Calculations on Li$_3$Y$_2$NpSe$_6$ (C2/m) with DFT (r2SCAN) yield a calculated band gap of 0.99 eV.
With mBEEF, we obtain for Ba4PtSeI2 (P2/m) (remark: doubtful: it includes the strain energy of another functional's geometry) a formation energy of -1.66 eV/atom.
Calculations on hexagonal gadolinium indate with DFT (r2SCAN) yield a volume of 14.4 Å³/atom. In experiments on GdInO3 (P63cm), the volume is 14.27 Å³/atom (273 K, diffraction).
With DFT (r2SCAN), we obtain for BaGe$_3$ (P6$_3$/mmc) a unscreened plasma energy of free electrons of 5.64 eV, a least unscreened plasma energy over polarisations of 2.53 eV, a lowest plasmon of 11.56 eV, a sunlight absorbed by an opaque piece of 47 % and a width of hyperbolic range of 1.47 eV.
With r2SCAN+rVV10, we obtain for K$_2$NaGaAs$_2$ (Ibam) an elastic constant (C44) of 11.3 GPa, an elastic constant (C55) of 24.6 GPa and an elastic constant (C66) of 13.9 GPa.
Calculations on Zr$_2$Rh$_2$AsP (P$\bar{4}$m2) with DFT-PBEsol yield a lowest optical phonon at the zone centre (negative if imaginary) of 132.8 cm⁻¹, a mean electronic relative permittivity of 16.35 and a long-wavelength refractive index (mean over directions) of 4.043.
With hybrid DFT (HSE06), we obtain for BaZrPbO5 (C2/c) (+0.5% biaxial strain in the (100) plane) a lattice constant a of 7.391 Å, a lattice constant b of 10.05 Å, a lattice constant c of 7.913 Å, a density of 6.345 g/cm³, a mean distance to the nearest neighbour of 2.126 Å and a shortest distance from Pb to its first shell of neighbours of 2.043 Å.
Calculations on V$_\text{H}$ in C$_6$H$_6$NNaO$_3$S (P2$_1$/c) (Wyck. 4e, frac. coords [0.14, 0.08, 0.8]) with r2SCAN+rVV10 with HSE06 band edges (remark: further charges may be stable) yield a transition level above valence band (0/-1) of 2.74 eV and a transition level below conduction band (0/-1) of 1.39 eV.
With HISS, we obtain for RhNi$_2$Ag$_3$ (P4/mmm) (remark: doubtful) a lowest optical phonon at the zone centre (negative if imaginary) of 63.54 cm⁻¹.
With hybrid DFT (HSE06), we obtain for Sc2YGaN4 (R3m) (on the lattice of Sc2InGaN4) a calculated smallest direct gap of 2.438 eV.
With r2SCAN+rVV10, we obtain for BaMgSe$_2$ (Pnma) (for T = 300 K) a median free path (heat carriers) of 11 nm, a median speed (heat carriers) of 2.0 km/s and a median lifetime (heat carriers) of 5.4 ps.
With DFT (r2SCAN), we obtain for the LaRhAsN(001) surface (P4/nmm) (La-terminated, with N beneath) a work function of 1.40 eV.
With DFT (r2SCAN), we obtain for RbPu2O7 (Imma) a mean electron effective mass of 3.10 m_e.
With r2SCAN+rVV10, we obtain for FrMg$_4$P$_3$ (P4/mmm) a mean Bader basin volume (Fr) of 42.7 Å³, a mean Bader basin volume (Mg) of 6.6 Å³ and a mean Bader basin volume (P) of 44.1 Å³.
Calculations on a self-trapped hole in AlSiP3 (Pnma) with DFT (r2SCAN) (remark: no self-trapped carrier was found) yield a trapping energy of 0.00 eV.
Calculations on V$_3$W$_2$Al (P4/mmm) with DFT-PBEsol yield a lowest optical phonon at the zone centre (negative if imaginary) of 106.3 cm⁻¹.
Calculations on NaAgTeSe$_3$ (P2$_1$/m) with r2SCAN+rVV10 yield an energy above hull of 64 meV/atom, a cohesive energy of 2.84 eV/atom, a density of 5.27 g/cm³ and a formation energy with spin-orbit coupling of -0.347 eV/atom.
With r2SCAN+rVV10, we obtain for ZrPS4Cl (P-1) a net magnetic moment of 0.00 μB/atom.
Calculations on YMg$_{14}$Ga (Amm2) with DFT (r2SCAN) yield an elastic constant (C11) of 79.7 GPa, an elastic constant (C12) of 16.6 GPa, an elastic constant (C13) of 24.5 GPa, an elastic constant (C22) of 85.7 GPa, an elastic constant (C23) of 27.9 GPa and an elastic constant (C33) of 70.5 GPa.
With hybrid DFT (HSE06), we obtain for a slab model of the (10$\bar{1}$0) surface of Y$_2$RhGa$_3$ (≈14-Å-thick layer with the outermost Ga substituted by Pb, indices in the ordered crystal's lattice basis) a work function of 3.21 eV.
Calculations on Ag$_2$PdAuBr$_6$ (P1) with hybrid DFT (HSE06) yield a sizes of the largest moments within atomic spheres (Au) of 0.36 μB and a sizes of the largest moments within atomic spheres (Br) of 0.12 μB.
Calculations on N$_\text{O}$ in ordered Mg$_{0.5}$Zn$_{0.5}$O (P3m1) (lattice site 1a (0 0 0.61), growth environment most favourable for its incorporation) with r2SCAN with HSE06 band edges yield a formation energy with Fermi level at valence band top (charge +1) of 1.71 eV, a formation energy with Fermi level at valence band top (charge 0) of 2.62 eV and a formation energy with Fermi level at valence band top (charge -1) of 4.75 eV.
Calculations on KNaTeBr$_6$ (P312) (-0.5% strain applied along the [11$\bar{2}$0] axis) with B3PW91 yield a calculated smallest direct gap of 3.727 eV.
With WC, we obtain for Au2InSn (P4/mmm) (remark: doubtful) a mean Fermi velocity of 9.214 10⁵ m/s.